Within DFT-r2SCAN, FrPO2N2H4 [P4_32_12] is found to have an energy above hull (E_hull) of 0.0 meV per atom, a ρ_calc of 4.16 g cm⁻³ and a ΔEf with SOC of -1.135 eV/atom.

Within DFT-r2SCAN, Ca2Sc3S6 [C2/m] is found to have a bulk modulus B0 of 67 GPa.

Within DFT-r2SCAN, V2Ru5Ge [Pbam] is found to have a reflectance (λ = 450 nm) of 67 %, a reflectance (λ = 550 nm) of 66 %, a reflectance (λ = 633 nm) of 65 % and a reflectance (λ = 650 nm) of 66 %.

Ca3InN [Pm-3m] was studied in DFT-r2SCAN, where its ε1 at 633 nm equals 1.0 and its imaginary permittivity ε″ at 633 nm equals 6.4.

As on Si's site in hexagonal diamond Si [P63/mmc] (in the growth that favours it most) was studied in r²SCAN with HSE06 band edges, where its ΔEf(q = +1) with the Fermi energy at the VBM equals 0.03 eV and its ΔEf(q = 0) with the Fermi energy at the VBM equals 0.98 eV.

the tetragonal Cu2CdGeSe4(103)/tetragonal CuGaSe2(103) heterojunction was studied in r²SCAN+rVV10 with HSE06 band edges, where its valence band offset of Cu2CdGeSe4 with respect to CuGaSe2 equals 0.05 eV and its conduction band offset of Cu2CdGeSe4 with respect to CuGaSe2 equals -0.49 eV.

Within r²SCAN+rVV10, Ce2PI2 [P-3m1] is found to have an E_form of -1.71 eV/atom.

TlLuGeTe3 [P2_1/m] was studied in r²SCAN+rVV10, where its energy above hull (E_hull) equals 33 meV per atom, its cohesive energy Ec equals 3.85 eV/atom, its ρ_calc equals 7.02 g cm⁻³ and its ΔEf with SOC equals -0.730 eV/atom.

tungsten diselenide [P-6m2] (at 4 GPa) was studied in PET-OMAD-S+D3(BJ) (machine-learned potential), where its V/N equals 19.4 Å³ per atom. In the lab, WSe2 (P63/mmc) at ambient pressure shows a volume of 20.15 Å³/atom (diffraction).

Within DFT-r2SCAN, LaEu2Pt3Pb3 [Amm2] is found to have a La-5d N(EF) per eV per La atom of 0.75, a La-4f N(EF) per eV per La atom of 0.093, a Eu-5d N(EF) per eV per Eu atom of 0.55, a Eu-4f N(EF) per eV per Eu atom of 1.61, a Pt-5d N(EF) per eV per Pt atom of 0.23 and a Pb-6s N(EF) per eV per Pb atom of 0.024.

Co2Ni5Pd2 [C2/m] was studied in DFT-r2SCAN, where its average Co Bader charge equals 0.29 e, its average Ni Bader charge equals 0.04 e and its average Pd Bader charge equals -0.40 e.

Within DFT-r2SCAN, Sr2NiN2 [I4/mmm] is found to have a mean Sr on-site force constant of 100 N/m, a mean Ni on-site force constant of 273 N/m and a mean N on-site force constant of 177 N/m.

benitoite-type barium zirconium silicate was studied in DFT-HSE06, where its calculated energy gap equals 6.52 eV.

Within DFT-r2SCAN, Sr2Sn3 [P4/mbm] is found to have an interband ε2 at 3 eV of 13 and an interband ε2 at 5 eV of 5.5.

Within r²SCAN+rVV10, Pm-3m TbMg(110) on P63/mmc LiO(11-20) is found to have a shortest interatomic distance across the interface of 1.93 Å and an interfacial dipole of 1.37 eV.

Within DFT-r2SCAN, Zn(BH4)2 [I4_122] is found to have a Bader volume averaged over Zn sites of 10.8 Å^3, a Bader volume averaged over B sites of 3.6 Å^3 and a Bader volume averaged over H sites of 9.6 Å^3.